First-principles data

LDA gives GdPd3 in Pm-3m a ΔEf of -0.9 eV atom⁻¹. Measurements on it find a formation enthalpy of -319 kJ/mol (powder, direct synthesis calorimetry).

r²SCAN+U gives CoF2 in P42/mnm (remark: without scattering by spins) a BTE-calculated LTC along the a axis at room temperature using r2SCAN+U of 8.56 W/m-K, a b-axis lattice thermal conductivity κl at room temperature from Boltzmann transport theory at the r²SCAN+U level of 8.56 W/m-K, a κL along c at room temperature (r2SCAN+U, phonon BTE) of 14.15 W/m-K, a maximum directional κL at room temperature from the r2SCAN+U phonon Boltzmann transport equation of 14.15 W/m-K and a r2SCAN+U BTE mean phonon thermal conductivity at room temperature neglecting phonon-isotope scattering of 10.42 W/m-K.

r²SCAN+rVV10 with independent particles and HSE06's gap, where absorption reaches 1 per μm predicts that Ga2SiTe in I-42d, tetragonal (remark: by direct transitions alone, 0.49 eV above the indirect gap) has a threshold energy hν for an absorption coefficient of 1 per micron of 1.90 eV.

G0W0 from HSE06 with spin-orbit coupling gives Ru2BeGe in Fm-3m, cubic a G₀W₀ margin of the topological class of 3.12 eV.

r²SCAN predicts that ZnInGaS4 in I-4, tetragonal (absolute temperature 600 K) has a κL of 4.6 W/m-K, a lattice thermal conductivity κ_pure of isotopically pure material of 4.6 W/m-K, a lattice thermal conductivity κL for 100 nm grains of 2.6 W/m-K, a lattice contribution to the thermal diffusivity of 2.6 mm²/s, a CV/V of 1.77 MJ/(m³ K) and a heat-capacity-weighted phonon–phonon linewidth in per cent of frequency of 2.6.

HSE06 predicts that Ca7CoN6 in Pbcn, orthorhombic has a calculated energy gap of 2.0 eV.

r²SCAN gives Mg3Ag4Al2 in C2/m, monoclinic an Ag 4d contribution to N(EF) in states per eV per Ag atom of 0.038 and an Al 3p contribution to N(EF) in states per eV per Al atom of 0.42.

HSE06 gives CoNi2P in Pnma, orthorhombic a calculated energy gap of 0.0 eV.

HSE06 gives an O vacancy defect (Vac_O) in Bi3InO6 in R-3, rhombohedral (Wyckoff position 18f (0.06, 0.2, 0.39)) (remark: further charges may be stable) an E(2+/0) - E_VBM of 2.02 eV and an E_CBM - E(2+/0) of 1.37 eV.

HSE06 predicts that Ba2AgAu4Sb3 in P-4m2, tetragonal (uniaxial strain ∥ [110]: +2.25%, transverse dimensions constant) has a N(E) within ~0.2 eV of EF of 0.232 states/eV per atom.

r²SCAN+rVV10 gives Nb2CSe2 in P3m1, trigonal a modulus of rigidity (G) of 51 GPa and a Young's modulus of elasticity of 124 GPa.

r²SCAN+rVV10 gives Ca2CoIr in R3m, rhombohedral a N(EF) including spin-orbit coupling of 0.47 per eV per atom and a cohesion energy calculated with SO coupling of 4.21 eV atom⁻¹.